DFT results

According to r2SCAN meta-GGA, La5Ni2Cu5 (C2/m) has a V/N of 22 Å³ per atom.
At the DFT (PBEsol) level, In3AlP3As (#8) (+1.2% biaxial strain in the (010) plane) shows a V/N of 25 Å³ per atom.
At the HSE06 hybrid DFT level, Sb3Al2N5 (I-4m2) shows a V/N of 15 Å³ per atom.
According to r2SCAN meta-GGA, a configurationally random alloy of Ti0.25Sc0.75Rh3 (#221) has a V/N of 15 Å³ per atom.
At the DFT-LDA level, V4As2CN (#164) shows a V/N of 11 Å³ per atom.
At the DFT (PBEsol) level, WPd3Cu2 (#123) shows a V/N of 14 Å³ per atom.
According to SevenNet-0 (machine-learned potential), Y2Zr2S7 (Fd-3m) has a V/N of 23 Å³ per atom.
According to r2SCAN+rVV10, KPbScCl6 (#163) has a V/N of 30 Å³ per atom.
At the TM level, LaPd4Zn (#65) (-4.5% biaxial strain in the (100) plane) shows a V/N of 17 Å³ per atom.
According to r2SCAN+rVV10, Ba3Ca2Si2N6 (#15) has a V/N of 17 Å³ per atom.
According to r2SCAN+U, Ba2NiIrO6 (#187) has a V/N of 13 Å³ per atom.
In experiments on HgBr2 (Cmc21), the volume is 32.73 Å³/atom (diffraction). According to rVV10, HgBr2 (#36) has a V/N of 32 Å³ per atom.
In the lab, LuRu4B4 (I41/acd) shows a volume of 11.43 Å³/atom (diffraction). According to r2SCAN meta-GGA, LuRu4B4 (#142) has a V/N of 11 Å³ per atom.
At the DFT-LDA level, Mg3ZnO4 (#221) (+2% biaxial strain in the (001) plane) shows a V/N of 9 Å³ per atom.
At the rVV10 level, Nb2Ru6B (Fm-3m) shows a V/N of 14 Å³ per atom.
According to r2SCAN meta-GGA, Ca2Mg2Zn15 (#166) has a V/N of 16 Å³ per atom.
According to r2SCAN meta-GGA, In6N4PAs (#156) has a V/N of 19 Å³ per atom.
Experimentally, Co2VGa (Fm-3m) has a volume of 12.08 Å³/atom (diffraction). At the LAK level, Co2VGa (Fm-3m) shows a V/N of 12 Å³ per atom.
According to r2SCAN meta-GGA, NaLaSn2(P2S6)2 (#1) has a V/N of 23 Å³ per atom.
At the r2SCAN meta-GGA level, Sc5Ru6Sn (#65) shows a V/N of 16 Å³ per atom.
At the r2SCAN+U level, Na2ScMoO4 (P2/m) shows a V/N of 12 Å³ per atom.
According to r2SCAN meta-GGA, BePbSb2 (I-42d) has a V/N of 29 Å³ per atom.
According to r2SCAN meta-GGA, Ag4Zn2Ga (#65) has a V/N of 17 Å³ per atom.
At the r2SCAN meta-GGA level, Hf5VRh4 (#123) shows a V/N of 17 Å³ per atom.